Computed values

| compound | symmetry | system | experimental value | method | remark | result |
|---|---|---|---|---|---|---|
| Fe3Co4 | I4/mmm | - | - | MEAM (force field) | - | elastic stiffness c44 158.3 GPa; Hill-averaged Poisson ratio 0.327; longitudinal sound velocity v_l (polycrystalline) 6.264 km/s; v_t (polycrystal) 3.177 km/s; Θ_D (elastic) 468.7 K |
| CuTaO3 | C2/m | - | - | r²SCAN+U | - | atomic volume 14 Å3/atom |
| LaBiIn2O6 | Pmn21 | - | - | PBEsol | - | strong optical absorption onset E_onset at 10 μm⁻¹ 3.308 eV; reflectance (589 nm) 19.61 %; optical constant n at 589 nm 2.590; extinction coefficient at 589 nm 0.000; optical constant n at 193 nm 1.997; extinction coefficient at 193 nm 1.437 |
| CsNb(PO4)2(101) surface | C2/m | top layer O, then O and 2 O | - | r²SCAN | - | occupied surface-state energy relative to the VBM 0.92 eV; half the trace of the surface stress tensor (tensile positive) 1.0 N/m |
| vanadium(IV) chloride (VCl4) | P-1 | - | - | r²SCAN+U+rVV10 | - | elastic tensor component C11 15.3 GPa; elastic tensor component C12 5.4 GPa; elastic tensor component C13 5.5 GPa; elastic tensor component C22 15.9 GPa; elastic tensor component C23 4.3 GPa; elastic tensor component C33 16.0 GPa |
| ThV(BO3)2 | R-3 | - | - | r²SCAN+U | - | calculated direct band gap 2.18 eV; bandgap calculated with spin–orbit coupling (SOC) 2.18 eV |
| SrNi2Si2 | Cmcm | - | - | r²SCAN | - | Fermi-level DOS projected onto Sr 4d orbitals (per eV per Sr atom) 0.25; Fermi-level DOS projected onto Ni 3d orbitals (per eV per Ni atom) 0.36; Fermi-level DOS projected onto Si 3p orbitals (per eV per Si atom) 0.28 |
| LaPdAg2 | R3m | - | - | r²SCAN | - | lowest zone-center optical phonon frequency (negative if imaginary) 52.39 1/cm |
| CaYAgZn | F-43m | - | - | r²SCAN+rVV10 | - | enthalpy of formation -0.3 eV per atom |
| Sr4RhTi3O12 | C2/m | - | - | r²SCAN | - | magnetisation μ_0M 0.049 T; degree of spin polarisation at the Fermi energy -100 % |
| HfZr2N4 | Pnma | - | - | HSE06 | - | calculated direct band gap 1.98 eV |
| Y2ScPd | P4/mmm | - | - | r²SCAN | - | mean atoms-in-molecules (AIM) charge on Y 1.14 e; mean atoms-in-molecules (AIM) charge on Pd -2.04 e |
| BaGeTeO6 | P-6c2 | - | - | r²SCAN | - | magnitude of e²qQ/h at the Ge site 4.00 MHz; Ge NQR frequency ν_NQR (highest line) 0.667 MHz; principal EFG component V_zz at the Te site 2.40 ×10²¹ V/m²; electric field gradient asymmetry η at the tellurium nucleus 0.00; principal EFG component V_zz at the O site 10.1 ×10²¹ V/m²; electric field gradient asymmetry η at the oxygen nucleus 0.80 |
| GaTa4Se8 | F-43m | neutral Ga vacancy, Ga-rich | - | r²SCAN | Another defect let the crystal relax to a form that is 6 meV per atom lower, so the crystal may be unstable, though in a metal so small a gain may come from the sampling of k-points | E_f 0.8 eV |
| Fe4SnSb | P-62m | - | - | r²SCAN | - | net magnetization 1.7 Bohr magnetons per atom |
| C8H12O2 | P21 | - | - | r²SCAN+rVV10 | - | m_e*[010] 20 m0; conduction-band effective mass at 9° from [101] 22 m0; conduction-band effective mass at 10° from [10−1] 23 m0 |
| La2Pd3InGe4 | P-4m2 | - | - | r²SCAN | - | bulk modulus B_0 103 GPa |
| K5Zr2F13 | C2/m | - | - | r²SCAN with spin–orbit coupling | - | valence-band spin splitting Δ_v 0.00 meV; valence-band linear Rashba/Dresselhaus spin-splitting coefficient 0.00 eV Å; spin-splitting energy ΔE (CB) 0.00 meV; SOC-induced spin-splitting parameter α (conduction band) 0.00 eV Å |
| ZnGa4P4S | R3m | temperature: 300, mass of: S, mass: 20.0 | - | Boltzmann equation in r²SCAN+rVV10, with S's mass set to 20 | - | r2SCAN Boltzmann-transport lattice thermal conductivity κ_lat at 300 K, averaged over x, y and z, with the mass of one element artificially changed 39.98 W m⁻¹ K⁻¹; largest principal value of the r2SCAN BTE lattice thermal conductivity tensor at 300 K with the mass of one element artificially altered 42.90 W m⁻¹ K⁻¹; minimum over directions of the lattice thermal conductivity κ_l at 300 K from r2SCAN Boltzmann transport with mass substitution on one element 34.12 W m⁻¹ K⁻¹; lattice thermal conductivity anisotropy κ_max/κ_min at 300 K with one element's mass changed (BTE, r2SCAN) 1.26; isotopically pure average lattice thermal conductivity at 300 K (r2SCAN, BTE, one element's mass changed) 43.45 W m⁻¹ K⁻¹; average phonon linewidth-to-frequency ratio at 300 K from the r2SCAN Boltzmann transport equation with the mass of one element modified 0.59 % |
| BaxCa1−xSnO3 (x = 0.5)/CaxPb1−xSnO3 (x = 0.5) heterostructure, coherently strained to (001)-oriented LaInO3 | - | - | - | a dielectric-dependent hybrid with spin–orbit coupling | - | band offset VBM(Ba0.5Ca0.5SnO3) − VBM(Ca0.5Pb0.5SnO3) -1.137 eV; calculated E_g(Ba0.5Ca0.5SnO3) 3.691 eV; calculated E_g(Ca0.5Pb0.5SnO3) 3.106 eV |
| SmTe2I | Cmcm | - | - | HSE06 | 4f levels left out | calculated band gap E_g 0.9 eV |
| MnPd4Cu3 | P4/mmm | - | - | r²SCAN | - | enthalpy of formation -0.3 eV per atom |
| molybdenum monophosphide (MoP) | P63/mmc | -2% (0001) biaxial strain | unstrained MoP (P-6m2): volume 14.35 Å³/atom (diffraction) | LDA | - | atomic volume 14 Å3/atom |
| ZnSnP14 | Pnma | Se on P's site, site 8d at 0.14 0.05 0.12 | - | r²SCAN with HSE06 band edges | - | E_ZPL (hole capture, initial charge 0) 1.33 eV; Franck–Condon relaxation energy on hole trapping by the 0 charge state 0.55 eV; ⟨ħω⟩ (h⁺ capture, initial q = 0) 19 meV; HR factor S, lower limit (h⁺ capture, charge state 0) 29.3; classical activation barrier to radiationless hole capture at a centre of charge 0 0.28 eV; emission peak energy for radiative hole capture in charge state 0 0.78 eV |
| SrLaAuZn | F-43m | - | - | r²SCAN | - | unscreened Drude plasma energy 4.32 eV; first (lowest) plasmon energy 4.40 eV; energy width of the transparent range above the plasmon 0.00 eV; plasmonic quality factor −ε_1/ε_2 at 633 nm 0.37; fraction of incident sunlight absorbed by an opaque specimen 37 %; T_lum (film thickness 10 nm) 37 % |
| Fe2Ni3 | C2/m | - | - | r²SCAN | - | D_calc 8.62 g/cm3; energy above the convex hull of competing phases 41 meV atom⁻¹; cohesive energy 4.73 eV per atom; N(E_F) 0.66 per eV per atom |
| Zr6AlCrO2 | Amm2 | - | - | PET-MAD-S 1.6 (machine-learned potential) | - | atomic volume 17 Å3/atom |
| HfCoAl2 | P4/mmm | B_i^× defect, supercell size: 32 atoms | - | r²SCAN | - | DOS near E_F (about ±0.4 eV) 0.474 states/eV per atom; highest spin magnetic moment among all atomic sites 0.818 μB |
| ordered Hf0.25Zr0.75O2 | P1 | Hf_i defect, in the growth limit that most favours this defect | - | r²SCAN with HSE06 band edges | further charges may be stable | formation energy at the VBM for charge state +4 -9.72 eV; formation energy at the VBM for charge state +3 -5.97 eV |
| R-3 ZnGeO3(0001) on Fm-3m PbSe(111) | - | - | - | r²SCAN+rVV10 with HSE06 band edges | - | band offset VBM(ZnGeO3) − VBM(PbSe) -3.51 eV |
| CsRbHOCl | Cm | (010) surface, 12.9 Å film | - | N12 | - | valence band maximum below the vacuum level 3.4 eV |
| Sr2CaSe3 | Immm | - | - | r²SCAN+rVV10 | - | hole effective mass along [010] 0.75 m0; hole eff. mass (a direction) 0.82 m0; hole effective mass along c 0.83 m0 |